DFT results

MnFe2Co3 [P4/mmm], pH: 7; a Pourbaix diagram (r2SCAN, with tabulated energies of ions and oxides); aqueous decomposition free energy ΔG_pbx at 1.23 V and pH 7 3.25 eV per atom; fraction of non-O, non-H atoms dissolved or released as gas at pH 7 and 1.23 V 0.00 %; volume of O-bearing solid corrosion products normalized to the volume of material consumed (pH 7, 1.23 V) 2.4